tetragonal ZrS (zirconium sulfide) in P4/nmm by DFT (r2SCAN) -> lattice constant a 3.599 Å, lattice constant c 5.560 Å, density 5.686 g/cm³, mean distance to the nearest neighbour 2.622 Å, shortest distance from S to its first shell of neighbours 2.622 Å, longest distance from S to its first shell of neighbours 2.870 Å [expt.: a = 3.55, c = 6.31 Å (diffraction)]
rhombohedral In3CrF6 (indium chromium fluoride) in R-3 by r2SCAN+U -> isochoric specific heat at 298 K 0.438 J/(g K)
ZB AsGa by hybrid DFT (HSE06) -> energy of the cheapest swap of two unlike atoms 2.72 eV
NbCoSn in F-43m by r2SCAN shifted to the HSE06 gap -> refractive index at long wavelengths 4.62, electronic permittivity 21.4, refractive index at 589 nm 7.60, onset of direct absorption at 1 per μm 1.69 eV, calculated onset above band gap 0.25 eV, onset of direct absorption at 10 per μm 1.91 eV
monoclinic Cd2C3 (cadmium carbide) in C2/m by WC (remark: doubtful: it includes the strain energy of another functional's geometry) -> formation energy 0.90 eV/atom
hexagonal intermetallic BaCo2Ga6Al3 in P6/mmm by DFT (r2SCAN) -> absorption of a small sphere in water (400 to 700 nm) 9.5 μm²/μm³, absorption of a small sphere in water (700 to 1350 nm) 2.2 μm²/μm³
orthorhombic CGe5Si2 in Pmm2 by DFT (PBEsol) -> volume 18.7 Å³/atom
monoclinic Bi2S2Se in C2/m by r2SCAN+D3(BJ) -> volume 27.1 Å³/atom
Na4HgI4 in I4/m by r2SCAN+rVV10 -> energy above hull 104 meV/atom, cohesive energy 2.44 eV/atom, density 4.11 g/cm³, formation energy with spin-orbit coupling -1.182 eV/atom
trigonal Y3Pt9GaB2 (yttrium platinum gallium boride) in P-3m1 by DFT (r2SCAN) -> interband ε2 (3 eV) 13, interband ε2 (5 eV) 7.8
SrGaBrCl2 in P21/m by r2SCAN+rVV10 -> electron effective mass 1.10 m_e
hexagonal perovskite Ba3NaO9Ru2 by DFT (r2SCAN) -> unscreened plasma energy of free electrons 0.43 eV, least unscreened plasma energy over polarisations 0.03 eV, lowest plasmon 0.61 eV, width of clear window above plasmon 0.80 eV, sunlight absorbed by an opaque piece 79 %, daylight through a 10 nm film 78 %
ZnxSn1−xO (x = 0.75) in P63mc, randomly mixed alloy by hybrid DFT (HSE06) (remark: The cell didn't keep the structure that is given, since its atoms moved up to 1.8 Å from their sites, so its values are those of a distorted form) -> calculated band gap 1.82 eV
β-NaFeO2-type CdGeN2, substitutional carbon impurity at the nitrogen site (CN), at (0.11, 0.16, 0.42), Wyckoff 4a by r2SCAN with HSE06 band edges -> emission width at 300 K (hole capture at charge -1) 0.37 eV
monoclinic intermetallic WMo4Al in C2/m by DFT (r2SCAN) -> plasma frequency 3.59 eV, rms Fermi velocity 3.89 ×10⁵ m/s, resistivity times mean free path 16.0 ×10⁻¹⁶ Ω m², lowest plasma frequency 3.43 eV, highest plasma frequency 3.80 eV, resistivity times mean free path along best axis 15.0 ×10⁻¹⁶ Ω m²
W2C (101) (Pbcn) on top of CaZn2As2 (0001) (P-3m1) by r2SCAN+rVV10 (remark: this method failed a lab check: work of separation) -> work of separation 2.48 J/m²
monoclinic FeTaTe2 (iron tantalum telluride) in P21/c by r2SCAN+rVV10 -> states at the Fermi level per eV per atom of its element (Fe 3d) 0.19, states at the Fermi level per eV per atom of its element (Ta 5d) 0.45, states at the Fermi level per eV per atom of its element (Te 5s) 0.003, states at the Fermi level per eV per atom of its element (Te 5p) 0.083
Mg8Ag6Sn in R-3, (11-20) surface, 8.0 Å film by optPBE-vdW (remark: doubtful) -> density of states within about 0.2 eV of the Fermi level 0.358 states/eV per atom
film of Pt3Ge (101) (I4/mcm) on GaS (0001) (P63/mmc) by r2SCAN+rVV10 with HSE06 band edges (remark: this method failed a lab check: a barrier's change between two metals on one substrate) -> electron barrier 0.64 eV, hole barrier 1.63 eV
monoclinic Hf2Zr2N3 (hafnium zirconium nitride) in C2/m by r2SCAN with the coupling to phonons -> Sommerfeld coefficient γ in r2SCAN 8.64 mJ/(mol K²)
rhombohedral C4NSc8 in R-3m by DFT (r2SCAN) -> resistivity times mean free path along worst axis 94.0 ×10⁻¹⁶ Ω m², spin polarisation of current -47 %
hexagonal Y6FeSb2 (yttrium iron antimonide) in P-62m, (0001)-oriented surface, outermost layer Y3Sb2, subsurface Y3Fe by r2SCAN+rVV10 -> work function 3.25 eV
SrNiSi2 in R-3m by AM05 -> density of states within about 0.4 eV of the Fermi level 0.377 states/eV per atom
hexagonal MoP (molybdenum phosphide) in P-6m2 by DFT (r2SCAN) -> permittivity at 633 nm (ε1) 15, permittivity at 633 nm (ε2) 18